In the gas phase, Br has an electron affinity of 3.36 eV as a free atom.

What is the electron affinity of Kr? It is zero or negative, since the atom doesn't bind an extra electron.

What is the electron affinity of Rb? It is 0.49 eV.

The electron affinity of Sr is 0.052 eV.

Y has an electron affinity of 0.31 eV.

Zr's electron affinity is 0.43 eV.